[r²SCAN] Fe2PdPt (I-4m2, #119): volume = 13.9 Å³/atom
[revPBE+D3] holmium orthoferrite (HoFeO3): volume = 11.2 Å³/atom; vs observed: volume 11.22 Å³/atom (diffraction)
[r2SCAN+SOC] ordered SnS0.25Te0.75 (R-3m, #166): volume = 30.1 Å³/atom
[r²SCAN] NbFe2Pt9 (P4/mmm): volume = 15.0 Å³/atom
[r2SCAN+rVV10] Cs4InAsCl12 (P4/mmm, #123): volume = 29.5 Å³/atom
[SevenNet-l3i5 (machine-learned potential)] CaCoGe (P4/nmm, #129), at 3 GPa: volume = 18.7 Å³/atom
[mBEEF] InAl2BP4 (R3m): volume = 19.4 Å³/atom
[r²SCAN] ZnMg4Se2Te3 (C2/m): volume = 24.1 Å³/atom
[GGA-PBEsol] MgCdSi2As4 (Aem2, #39): volume = 23.8 Å³/atom
[r²SCAN] La3Mg5 (Im-3m, #229): volume = 30.0 Å³/atom
[r²SCAN] MnNi2Ga2 (P-3m1): volume = 13.7 Å³/atom
[HSE] MgIn2SnAs4 (I-42m, #121), at 0.5 GPa: volume = 27.8 Å³/atom
[PET-OMAD-S (machine-learned potential)] Mg2SnPbS2Se2 (Cm, #8), +1% uniaxial strain along [001]: volume = 22.5 Å³/atom
[SCAN] Hf2MoCu (Fm-3m, #225): volume = 17.1 Å³/atom
[r²SCAN] MgZn4S2Se3 (R3m, #160): volume = 22.1 Å³/atom
[r²SCAN] YB3C3 (Pmma, #51): volume = 10.7 Å³/atom
[r²SCAN] In2GeS (I-42d): volume = 27.8 Å³/atom
[BKS (force field)] fluorite-type SiO2 (Fm-3m): volume = 6.8 Å³/atom; vs observed: SiO2 (P3221): volume 12.54 Å³/atom (diffraction)
[r²SCAN] Sr2PdO3 (Immm, #71): volume = 15.1 Å³/atom; vs observed: volume 15.10 Å³/atom (diffraction)
[r2SCAN+rVV10] Ba(OH)Cl·2H2O (P4/nmm): volume = 11.4 Å³/atom
[GGA-PBE] Fe2P-type Pt2Ge (P-62m, #189): volume = 15.9 Å³/atom
[r2SCAN+rVV10] Rb2HfBr2Cl4 (I4/mmm, #139): volume = 29.7 Å³/atom
[GGA-PBE] PrAs (Fm-3m): volume = 28.2 Å³/atom; vs observed: volume 26.96 Å³/atom (diffraction)
[r²SCAN] In4GeS3 (I4/mmm, #139): volume = 22.1 Å³/atom
[GGA-PBEsol] Cu2HgSiSe4 (I-42m): volume = 22.0 Å³/atom
[r2SCAN+rVV10] ZnIn8Al6SiP16 (P-4, #81): volume = 22.5 Å³/atom
[GGA-PBEsol] ordered In0.25Al0.75Sb (Pmm2, #25): volume = 30.4 Å³/atom
[r²SCAN] Li2Ta3N5 (C2/m, #12): volume = 9.9 Å³/atom
[r²SCAN] TaCrAl6 (P4/mmm, #123) (remark: doubtful): volume = 15.1 Å³/atom
[MS1] monocalcium aluminate (P21/m, #11): volume = 10.5 Å³/atom; vs observed: CaAl2O4 (P21/c): volume 12.73 Å³/atom (diffraction)
[r²SCAN] LiLa2O2(AsO4) (C2, #5): volume = 14.0 Å³/atom
[GGA-PBEsol] Ga2GeO5 (Cmcm, #63): volume = 10.8 Å³/atom